Simulation summary

Q: What does PET-OMAD-S (machine-learned potential) give for HfTiC$_{2}$ (P4/mmm)?
A: The mean coefficient of linear thermal expansion at T = 300 K is 6.785 ×10⁻⁶ K⁻¹, the average Grüneisen parameter at 300 K is 1.829, the C$_{p}$ at 300 K is 75.24 J/(mol K) and the entropy at 298.15 K is 69.56 J/(mol K).

Task: estimate the PBEsol, quasi-harmonic to first order, at constant pressure, with the electrons' part, if any result for HfGeTe (P4/nmm).
Answer: isobaric heat capacity C$_{p}$ at 300 K (PBEsol) 73.5 J/(mol K)

Q: What does PET-OMAD-S (machine-learned potential) give for rock-salt InN (Fm-3m)?
A: The mean coefficient of linear thermal expansion at T = 300 K is 12.84 ×10⁻⁶ K⁻¹, the average Grüneisen parameter at 300 K is 2.358, the C$_{p}$ at 300 K is 43.72 J/(mol K) and the entropy at 298.15 K is 48.36 J/(mol K).
In experiments on InN (P63mc), the standard entropy is 10.4 cal/(mol K) (298.15 K). In experiments on InN (wurtzite, P63mc), the linear thermal expansion coefficient is 3.8 10⁻⁶/K (298 K) and the heat capacity is 41.2 J/(mol K) (300 K).

Task: estimate the DFT (PBEsol) result for antifluorite sodium telluride (Na2Te).
Answer: mean coefficient of linear thermal expansion at T = 300 K 27.20 ×10⁻⁶ K⁻¹, average Grüneisen parameter at 300 K 1.306, C$_{p}$ at 300 K 74.91 J/(mol K) and entropy at 298.15 K 124.86 J/(mol K)
As measured, it has a heat capacity of 77.3 J/(mol K) (C1 type, 298.15 K).

Q: What does PBEsol, quasi-harmonic to first order, at constant pressure, with the electrons' part, if any give for Lu$_{5}$Re$_{2}$C$_{7}$ (Cmmm)?
A: The isobaric heat capacity C$_{p}$ at 300 K (PBEsol) is 269 J/(mol K).

Q: What does PET-MAD, harmonic, at constant volume, on a structure that the potential relaxed and DFT didn't give for Th$_{3}$Pt$_{3}$Sb$_{4}$ (I$\bar{4}$3d)?
A: The constant-volume heat capacity C$_{V}$ at 298 K (MLIP, harmonic approximation) is 243 J/(mol K).

Task: estimate the DFT (PBEsol) result for Os (P63/mmc).
Answer: minimum optical phonon frequency ω$_{min}$ at the Γ point (imaginary modes negative) 165.4 cm^-1, mean coefficient of linear thermal expansion at T = 300 K 4.707 ×10⁻⁶ K⁻¹, linear thermal expansivity normal to the c-axis at 300 K 4.195 ×10⁻⁶ K⁻¹, α$_{c}$ at 300 K 5.730 ×10⁻⁶ K⁻¹, average Grüneisen parameter at 300 K 2.186 and C$_{p}$ at 300 K 24.24 J/(mol K)
Experimentally, Os (P63/mmc) has a linear thermal expansion coefficient of 5.1 10⁻⁶/K (298 K), a linear thermal expansion coefficient of 4.9 10⁻⁶/K (hcp, in the basal plane), a linear thermal expansion coefficient of 5.8 10⁻⁶/K (hcp, along c, 323 K), a Grüneisen parameter of 2 (close-packed) and a heat capacity of 24.7 J/(mol K) (hexagonal, 298 K).

Task: estimate the DFT (PBEsol) result for defect chalcopyrite HgGa2Te4 (I-4).
Answer: minimum optical phonon frequency ω$_{min}$ at the Γ point (imaginary modes negative) 42.22 cm^-1, mean coefficient of linear thermal expansion at T = 300 K 9.119 ×10⁻⁶ K⁻¹, average Grüneisen parameter at 300 K 0.657, C$_{p}$ at 300 K 170.10 J/(mol K) and entropy at 298.15 K 317.66 J/(mol K)

Q: What does a learned potential, harmonic, on a structure that the potential relaxed and DFT didn't give for Ni2H3AsO6 (Cm)?
A: The edge ratio ν$_{high}$/ν$_{low}$ of the lowest-lying vibrational band gap predicted by an ML potential (1 for a gapless spectrum) is 1.02, the zero-point vibrational energy (ZPVE) from a machine-learning interatomic potential is 134.9 meV atom⁻¹ and the MLIP vibrational entropy S$_{vib}$ at 298 K is 139 J/(mol K).

Task: estimate the DFT (PBEsol) result for In$_{2}$AlAs$_{3}$ (P3m1).
Answer: entropy at 298.15 K 212.88 J/(mol K)

Q: What does PBEsol, harmonic give for NiSi$_{2}$P$_{3}$ (Imm2)?
A: The PBEsol first phonon gap edge ratio (upper/lower, 1 if gapless) is 1.11, the PBEsol zero-point energy is 56.6 meV atom⁻¹ and the S$_{vib}$ (298 K, PBEsol) is 130.2 J/(mol K).

Task: estimate the PET-OMAD-S (machine-learned potential) result for zinc-blende ZnS (F$\bar{4}$3m) (at 5 GPa).
Answer: mean coefficient of linear thermal expansion at T = 300 K 3.722 ×10⁻⁶ K⁻¹, average Grüneisen parameter at 300 K 0.542, C$_{p}$ at 300 K 44.32 J/(mol K) and entropy at 298.15 K 57.26 J/(mol K)
In the lab, ZnS (sphalerite, F-43m) at ambient pressure shows a heat capacity of 11 cal/(mol K) (298 K) and a standard entropy of 57.7 J/(mol K) (298.15 K). In the lab, ZnS (zincblende, F-43m) at ambient pressure shows a linear thermal expansion coefficient of 6.36 10⁻⁶/K (300 K) and a Grüneisen parameter of -0.14 (low-temperature limit, from thermal expansion).

Task: estimate the PET-OMAD-S (machine-learned potential) result for WMo (P4/nmm).
Answer: entropy at 298.15 K 62.38 J/(mol K)

Q: What does DFT (PBEsol) give for Rb$_{2}$PtC$_{2}$ (P$\bar{3}$m1)?
A: The minimum optical phonon frequency ω$_{min}$ at the Γ point (imaginary modes negative) is 36.78 cm^-1, the mean coefficient of linear thermal expansion at T = 300 K is 20.74 ×10⁻⁶ K⁻¹, the linear thermal expansivity normal to the c-axis at 300 K is 34.54 ×10⁻⁶ K⁻¹, the α$_{c}$ at 300 K is -6.866 ×10⁻⁶ K⁻¹, the average Grüneisen parameter at 300 K is 1.264 and the C$_{p}$ at 300 K is 106.15 J/(mol K).

Q: What does PET-OMAD-S (machine-learned potential) give for chalcopyrite lithium indium telluride (LiInTe2)?
A: The minimum optical phonon frequency ω$_{min}$ at the Γ point (imaginary modes negative) is 43.35 cm^-1, the mean coefficient of linear thermal expansion at T = 300 K is 13.03 ×10⁻⁶ K⁻¹, the average Grüneisen parameter at 300 K is 0.860, the C$_{p}$ at 300 K is 94.64 J/(mol K) and the entropy at 298.15 K is 163.16 J/(mol K).

Task: estimate the a learned potential, harmonic, at constant volume, on a structure that the potential relaxed and DFT didn't result for Bi$_{4}$Re$_{2}$O$_{13}$ (P2$_{1}$).
Answer: constant-volume heat capacity C$_{V}$ at 298 K (MLIP, harmonic approximation) 369 J/(mol K)

Task: estimate the PET-OMAD-S (machine-learned potential) result for full-Heusler ScAu$_{2}$Al.
Answer: minimum optical phonon frequency ω$_{min}$ at the Γ point (imaginary modes negative) 67.68 cm^-1, mean coefficient of linear thermal expansion at T = 300 K 17.24 ×10⁻⁶ K⁻¹, average Grüneisen parameter at 300 K 2.664, C$_{p}$ at 300 K 99.16 J/(mol K) and entropy at 298.15 K 174.48 J/(mol K)

Task: estimate the PBEsol, harmonic result for TlTh$_{2}$Te$_{6}$ (Immm).
Answer: PBEsol first phonon gap edge ratio (upper/lower, 1 if gapless) 1.06, PBEsol zero-point energy 16.6 meV atom⁻¹, S$_{vib}$ (298 K, PBEsol) 441.9 J/(mol K) and isochoric heat capacity at T = 298 K from harmonic lattice dynamics (DFT-PBEsol) 220.5 J/(mol K)

Task: estimate the PET-OMAD-S (machine-learned potential) result for rhombohedral tin(II) telluride (SnTe).
Answer: mean coefficient of linear thermal expansion at T = 300 K 14.63 ×10⁻⁶ K⁻¹, linear thermal expansivity normal to the c-axis at 300 K 13.87 ×10⁻⁶ K⁻¹, α$_{c}$ at 300 K 16.15 ×10⁻⁶ K⁻¹, average Grüneisen parameter at 300 K 1.445, C$_{p}$ at 300 K 50.14 J/(mol K) and entropy at 298.15 K 99.92 J/(mol K)
When SnTe (Fm-3m) is measured, the linear thermal expansion coefficient is 20.8 10⁻⁶/K (300 K), the linear thermal expansion coefficient is 21.3 10⁻⁶/K (298 K) and the heat capacity is 12.422 cal/(mol K) (298 K). When SnTe (cubic, Fm-3m) is measured, the linear thermal expansion coefficient is 21 10⁻⁶/K (270 K) and the standard entropy is 103 J/(mol K).

Task: estimate the PET-OMAD-S (machine-learned potential) result for CaCd$_{2}$P$_{2}$ (P$\bar{3}$m1).
Answer: minimum optical phonon frequency ω$_{min}$ at the Γ point (imaginary modes negative) 74.79 cm^-1, mean coefficient of linear thermal expansion at T = 300 K 13.04 ×10⁻⁶ K⁻¹, linear thermal expansivity normal to the c-axis at 300 K 17.30 ×10⁻⁶ K⁻¹, α$_{c}$ at 300 K 4.514 ×10⁻⁶ K⁻¹, average Grüneisen parameter at 300 K 1.320 and C$_{p}$ at 300 K 118.80 J/(mol K)

Task: estimate the PET-MAD, harmonic (on a structure that the potential relaxed and DFT didn't) result for NaAuBi (F$\bar{4}$3m).
Answer: edge ratio ν$_{high}$/ν$_{low}$ of the lowest-lying vibrational band gap predicted by an ML potential (1 for a gapless spectrum) 2.07, zero-point vibrational energy (ZPVE) from a machine-learning interatomic potential 18.6 meV atom⁻¹, MLIP vibrational entropy S$_{vib}$ at 298 K 144.3 J/(mol K) and constant-volume heat capacity C$_{V}$ at 298 K (MLIP, harmonic approximation) 72.9 J/(mol K)

Q: What does DFT (PBEsol) give for CdZnTe$_{2}$ (P3m1)?
A: The minimum optical phonon frequency ω$_{min}$ at the Γ point (imaginary modes negative) is 31.76 cm^-1, the mean coefficient of linear thermal expansion at T = 300 K is 6.263 ×10⁻⁶ K⁻¹, the linear thermal expansivity normal to the c-axis at 300 K is 6.712 ×10⁻⁶ K⁻¹, the average Grüneisen parameter at 300 K is 0.651, the C$_{p}$ at 300 K is 97.20 J/(mol K) and the entropy at 298.15 K is 178.68 J/(mol K).

Q: What does a learned potential, harmonic, on a structure that the potential relaxed and DFT didn't give for HfTiMo (Imma)?
A: The edge ratio ν$_{high}$/ν$_{low}$ of the lowest-lying vibrational band gap predicted by an ML potential (1 for a gapless spectrum) is 1, the zero-point vibrational energy (ZPVE) from a machine-learning interatomic potential is 28.0 meV atom⁻¹ and the MLIP vibrational entropy S$_{vib}$ at 298 K is 107.4 J/(mol K).

Q: What does DFT (PBEsol) give for CaPd2P2 (I4/mmm)?
A: The minimum optical phonon frequency ω$_{min}$ at the Γ point (imaginary modes negative) is 80.12 cm^-1, the mean coefficient of linear thermal expansion at T = 300 K is 13.87 ×10⁻⁶ K⁻¹, the average Grüneisen parameter at 300 K is 2.220, the C$_{p}$ at 300 K is 119.40 J/(mol K) and the entropy at 298.15 K is 162.00 J/(mol K).

Task: estimate the PBEsol, with the coupling to phonons result for metallic lead (Fm$\bar{3}$m) (mu star: 0.09).
Answer: Sommerfeld coefficient 2.42 mJ/(mol K²)
Measurements on it find a Sommerfeld coefficient of 2.98 mJ/(mol K²).

Q: What does a learned potential, harmonic, at constant volume, on a structure that the potential relaxed and DFT didn't give for LiGdO2 (Pnma)?
A: The constant-volume heat capacity C$_{V}$ at 298 K (MLIP, harmonic approximation) is 79.6 J/(mol K).

Q: What does PBEsol, harmonic, at constant volume give for Ca$_{2}$CoMnO$_{6}$ (R$\bar{3}$)?
A: The isochoric heat capacity at T = 298 K from harmonic lattice dynamics (DFT-PBEsol) is 198 J/(mol K).

Q: What does DFT (PBEsol) give for Al$_{4}$As$_{3}$Sb (I$\bar{4}$2m)?
A: The minimum optical phonon frequency ω$_{min}$ at the Γ point (imaginary modes negative) is 81.20 cm^-1, the mean coefficient of linear thermal expansion at T = 300 K is 3.500 ×10⁻⁶ K⁻¹, the average Grüneisen parameter at 300 K is 0.462, the C$_{p}$ at 300 K is 178.56 J/(mol K) and the entropy at 298.15 K is 235.04 J/(mol K).

Task: estimate the PET-OMAD-S (machine-learned potential) result for LiMg (P-6m2).
Answer: minimum optical phonon frequency ω$_{min}$ at the Γ point (imaginary modes negative) 154.2 cm^-1, mean coefficient of linear thermal expansion at T = 300 K 27.35 ×10⁻⁶ K⁻¹, linear thermal expansivity normal to the c-axis at 300 K 23.54 ×10⁻⁶ K⁻¹, α$_{c}$ at 300 K 34.96 ×10⁻⁶ K⁻¹, average Grüneisen parameter at 300 K 1.083 and C$_{p}$ at 300 K 46.86 J/(mol K)

Task: estimate the DFT (PBEsol) result for trititanium aluminide (Ti3Al) (P6$_{3}$/mmc) (at 3 GPa) (remark: doubtful: the result may have an error that comes from the set-up or the analysis).
Answer: mean coefficient of linear thermal expansion at T = 300 K 7.077 ×10⁻⁶ K⁻¹, linear thermal expansivity normal to the c-axis at 300 K 7.060 ×10⁻⁶ K⁻¹, α$_{c}$ at 300 K 7.112 ×10⁻⁶ K⁻¹, average Grüneisen parameter at 300 K 1.200, C$_{p}$ at 300 K 89.80 J/(mol K) and entropy at 298.15 K 96.88 J/(mol K)
When Ti3Al (D0_19, P63/mmc) at ambient pressure is measured, the linear thermal expansion coefficient is 12 10⁻⁶/K.

Task: estimate the a learned potential, quasi-harmonic to first order, at constant pressure, on a structure that the potential relaxed and DFT didn't result for Ca$_{4}$Ni$_{7}$Ge$_{6}$ (Im$\bar{3}$m).
Answer: MLIP-predicted specific heat at constant pressure at 300 K 408 J/(mol K)

Task: estimate the PBEsol, harmonic result for PrMgPb6 (Fm-3m) (element: Mg).
Answer: PBEsol first phonon gap edge ratio (upper/lower, 1 if gapless) 1, PBEsol zero-point energy 12.1 meV atom⁻¹, S$_{vib}$ (298 K, PBEsol) 452.8 J/(mol K), isochoric heat capacity at T = 298 K from harmonic lattice dynamics (DFT-PBEsol) 197.6 J/(mol K), PBEsol magnesium phonon band center 102 cm^-1 and one-dimensional root mean square displacement of magnesium atoms at 298 K (PBEsol) 0.214 Å